According to AM05, chalcopyrite silver aluminum selenide has a cell volume per atom of 24.3 Å^3/atom. Measurements on AgAlSe2 (I-42d) find a volume of 23.83 Å³/atom (diffraction).
According to r2SCAN+rVV10, Tl3Bi3PaSe8 in R-3m has a distance to the convex hull of 21 meV per atom, a cohesive energy of 3.59 eV/atom, a ρ_calc of 7.46 g cm⁻³ and an energy of formation including the spin-orbit interaction of -0.634 eV/atom.
According to DD-r2SCANH, LiYSSe in R3m has a calculated VBM–CBM gap of 3.19 eV.
At the PBEsol level, InAl₅As₃Bi₃ in P3m1 shows a wavenumber of the lowest-lying optical phonon at the Brillouin zone centre (negative if imaginary) of 24.81 1/cm, a Tr(κL)/3 at room temperature of 9.674 W/(m K), a κL perpendicular to c at room temperature of 11.40 W/(m K) and a Tr(κL)/3 at room temperature with zero isotopic mass variance of 9.675 W/(m K).
According to HSE06, CaGe₃Cl₈ in Cm has a calculated VBM–CBM gap of 2.99 eV.
At the r2SCAN level, KCuP₂O₆ in C2/c shows a mean atoms-in-molecules (AIM) basin volume for K of 19.6 Å³, a mean atoms-in-molecules (AIM) basin volume for Cu of 17.6 Å³, a mean atoms-in-molecules (AIM) basin volume for P of 3.0 Å³ and a mean atoms-in-molecules (AIM) basin volume for O of 16.4 Å³.
At the r2SCAN+rVV10 level, CdZn2Se3 in Cc shows a lattice thermal conductivity along the most conductive direction at room temperature (BTE, r2SCAN) of 6.24 W/(m K).
At the r2SCAN+rVV10 level, BaAl₂S₄ (barium thioaluminate) in Cccm (calculated at 600 K) shows an intragranular κ_lat along the a axis (grain size 100 nm) of 3.9 W/(m K), a b-axis κph within one 100 nm crystallite of 1.2 W/(m K) and a lattice contribution to the thermal conductivity along c within one grain of size 100 nm of 1.0 W/(m K).
At the r2SCAN level, Ti₂Ga₂Al in P4/m shows a second-order elastic constant C16 of -2.6 GPa.
According to HSE06+SOC, hole transport in CsLi₂(NH₂)₃ in Cmcm has a Seebeck coefficient S at T = 600 K and doping concentration 1e+18 cm⁻³ of 679 μV/K, a Seebeck coefficient S at T = 600 K and doping concentration 1e+19 cm⁻³ of 481 μV/K, a Seebeck coefficient S at T = 600 K and doping concentration 1e+20 cm⁻³ of 286 μV/K and a Seebeck coefficient S at T = 600 K and doping concentration 1e+21 cm⁻³ of 110 μV/K.
According to RS-DDH, CsAlSe₂O₈ in P3̄m1 (at 8 GPa) has a strong-absorption onset (α = 10 μm⁻¹) of 8.379 eV, a reflectance at 589 nm of 5.377 %, a n at 589 nm of 1.604, an imaginary refractive index (589 nm) of 0.000, a n at 193 nm of 1.729 and an imaginary refractive index (193 nm) of 0.000.
According to r2SCAN, a random solid solution of Ge₀.₉₂₉Si₀.₀₇₁O₂ in P4₂/mnm has a mixing enthalpy of 5.7 meV per atom, an enthalpic interaction parameter of 0.258 eV per shared site, a ρ_calc of 6.11 g cm⁻³ and an excess volume relative to Vegard's law of 0.0 %.